First-principles data

r2SCAN+rVV10 with HSE06 band edges predicts that a tetragonal magnesium fluoride (110)/antifluorite magnesium silicide (110) stack has a valence offset (film less substrate) of -7.17 eV and a conduction offset (film less substrate) of 1.92 eV.

DFT (r2SCAN) predicts that La2NTeF (I-4m2) has a largest longitudinal e of 0.42 C/m², a largest longitudinal d of 12.6 pC/N, a largest shear d of 34.1 pC/N, a size of hydrostatic d of 0.0 pC/N, a largest longitudinal g of 42.9 mV m/N and a largest thickness coupling k2 of 0.5 %.

r2SCAN+rVV10 predicts that Ag₂GeTe₃ (No. 44) has a shear modulus of 13 GPa and a Young's modulus of 35 GPa.

DFT (r2SCAN) gives Sr8Ni7H24 (Pm-3m) a volume of 10 Å³ per atom.

DFT (r2SCAN) predicts that Ba2V2O7 (P-1) (at 600 K) has a lattice thermal conductivity within one 100 nm grain (a) of 0.71 W/(m K), a lattice thermal conductivity within one 100 nm grain (b) of 0.69 W/(m K) and a lattice thermal conductivity within one 100 nm grain (c) of 0.85 W/(m K).

HSE06+D3(BJ) predicts that Zn2BrCl3 (Fmm2) has a bulk modulus of 19 GPa.

DFT (r2SCAN) predicts that ScCl (R-3m) has a spin polarisation of the current, negative for the minority spin of 42 %, a lowest plasma frequency of any direction of 0.44 eV, a highest plasma frequency of any direction of 1.47 eV, a resistivity times mean free path of 61.4 10⁻¹⁶ Ω m², a resistivity times mean free path, along the best axis of 45.8 10⁻¹⁶ Ω m² and a resistivity times mean free path, along the worst axis of 189.8 10⁻¹⁶ Ω m².

hybrid DFT (HSE06) gives a (001) film of CaRhSn2 (about 15 Å thick, with Pb for the outermost Sn) a calculated band gap of 0.0 eV.

HSE06 with spin–orbit coupling predicts that electrons in Sr2P2TeO9 (P-1) has a Seebeck coefficient at 300 K (doping 1e+18 per cm³) of -603 μV/K, a Seebeck coefficient at 300 K (doping 1e+19 per cm³) of -405 μV/K, a Seebeck coefficient at 300 K (doping 1e+20 per cm³) of -210 μV/K and a Seebeck coefficient at 300 K (doping 1e+21 per cm³) of -43 μV/K.

hybrid DFT (HSE06) gives HfIrSn (P-62m) a density of states within about 0.2 eV of the Fermi level of 0.153 states/eV per atom.

DFT (r2SCAN) predicts that Zr4MnNiP2 (Pm) has an elastic constant (C11) of 269 GPa, an elastic constant (C12) of 90.0 GPa, an elastic constant (C13) of 82.7 GPa, an elastic constant (C22) of 245 GPa, an elastic constant (C23) of 104 GPa and an elastic constant (C33) of 216 GPa.

DFT (r2SCAN) gives Mo₅Nb₄W (No. 123) a states at the Fermi level per eV per atom of its element (Nb 4d) of 0.38, a states at the Fermi level per eV per atom of its element (W 5d) of 0.25 and a states at the Fermi level per eV per atom of its element (Mo 4d) of 0.54.

DFT (r2SCAN) gives Ga₂NiTb (No. 63) a wavelength (dip in reflectance) of 400 nm and a reflectance (dip in reflectance) of 43 %.

r2SCAN shifted to the HSE06 gap gives Dy3FeGaSe7 (P63) a refractive index at 589 nm (across c) of 2.74 and a refractive index at 589 nm (along c) of 2.80.

r2SCAN+U+rVV10 gives Cl₂Mn₄O₇SiTe (No. 11) a net moment of 0.0 μB per atom.

r2SCAN+rVV10 gives I₅Nb (No. 14) a field gradient Vzz (Nb) of -6.72 ×10²¹ V/m², a field gradient's asymmetry (Nb) of 0.49, a quadrupole coupling size (Nb) of 52.0 MHz and a highest NQR line (Nb) of 8.50 MHz.

r2SCAN+rVV10 with HSE06 band edges gives an As_Si center in Se₂Si (No. 14) (Wyckoff 4e, fractional coordinates (0.36, 0.2, 0.36), defect formation energy minimized over allowed chemical potentials) a formation energy with Fermi level at valence band top (charge +1) of -0.21 eV, a formation energy with Fermi level at valence band top (charge 0) of 0.90 eV and a formation energy with Fermi level at valence band top (charge -1) of 2.52 eV.

r2SCAN+rVV10 gives amorphous Ti57Hf26Ta17 oxide (remark: a learned potential made the glass; this method failed its lab check; its conductivities tend to be low) a Allen-Feldman thermal conductivity (100 K) of 0.405 W/(m K), a Allen-Feldman thermal conductivity (150 K) of 0.592 W/(m K), a Allen-Feldman thermal conductivity (200 K) of 0.735 W/(m K), a Allen-Feldman thermal conductivity (250 K) of 0.841 W/(m K), a Allen-Feldman thermal conductivity (400 K) of 1.02 W/(m K) and a Allen-Feldman thermal conductivity (500 K) of 1.08 W/(m K).

r2SCAN+rVV10 predicts that BaCu2GeS4 (P3121) has a volume of 21 Å³ per atom. In experiments on BaCu2GeS4 (P31), the volume is 21.65 Å³/atom (diffraction).

DFT (r2SCAN) gives Ca3O2 (Pmmn) a net moment of 0.0 μB per atom.

r2SCAN+rVV10 predicts that Br₄OW (No. 79) (temperature: 300 K) has a lattice thermal conductivity (a) of 0.80 W/(m K), a lattice thermal conductivity (b) of 0.80 W/(m K) and a lattice thermal conductivity (c) of 6.1 W/(m K).

DFT (r2SCAN) predicts that KO₃ (No. 140) has a mean on site force constant (K) of 38 N/m and a mean on site force constant (O) of 260 N/m.

r2SCAN+rVV10 with HSE06 band edges predicts that the cubic PdCu₃(100)/monoclinic yttrium niobate (010) interface (remark: this method failed a lab check: a barrier's change between two metals on one substrate) has an electron barrier of 0.92 eV and a hole barrier of 4.26 eV.

DFT (r2SCAN) predicts that AuIn₄Pd₅ (No. 123) has a mean Bader basin volume (Pd) of 17.8 Å³, a mean Bader basin volume (Au) of 18.7 Å³ and a mean Bader basin volume (In) of 16.0 Å³.

r2SCAN+U gives AgCoF₆Fr₂ (No. 71) an energy of formation of -2.4 eV per atom.

the study of adsorption in HSE06 (starting from r2SCAN's structures) gives the rock-salt CV(1 0 0) surface an adsorption energy of O by HSE06 of 0.632 eV.

DFT (r2SCAN) gives Pd₃Ta₂ (No. 69) a lattice constant a of 3.992 Å, a lattice constant b of 4.000 Å, a lattice constant c of 19.88 Å, a density of 14.26 g/cm³, a mean distance to the nearest neighbour of 2.782 Å and a mean distance from Pd to its 12 nearest neighbours of 2.825 Å.

r2SCAN with HSE06 band edges gives Li on Sr's site in SrCu2O4 (I41/a) a transition level above valence band (+1/-1) of 0.89 eV and a transition level below conduction band (+1/-1) of 1.42 eV.

r2SCAN+rVV10 shifted to the HSE06 gap gives C₄H₈N₂O (No. 14) a refractive index at long wavelengths of 1.63, an electronic permittivity of 2.66, a refractive index at 589 nm of 1.65, a birefringence at long wavelengths of 0.164, a birefringence at 589 nm of 0.173 and a Abbe number of 55.

r2SCAN+rVV10 predicts that Y5Ru2Te2 (Cmce) has a nearest neighbours (Ru–Ru) of 2.59 Å, a nearest neighbours (Y–Ru) of 2.90 Å and a nearest neighbours (Y–Te) of 3.20 Å.

DFT (r2SCAN) gives Ag₂CaO₄ (No. 88) an elastic constant (C11) of 165 GPa, an elastic constant (C12) of 64.5 GPa, an elastic constant (C13) of 76.7 GPa, an elastic constant (C33) of 261 GPa, an elastic constant (C44) of 48.8 GPa and an elastic constant (C66) of 40.0 GPa.

DFT (r2SCAN) gives In2CrTeO8 (Cmmm) (at 300 K) a frequency below which heat is carried in 100 nm grains (50%) of 113 cm-1 and a frequency below which heat is carried in 100 nm grains (90%) of 250 cm-1.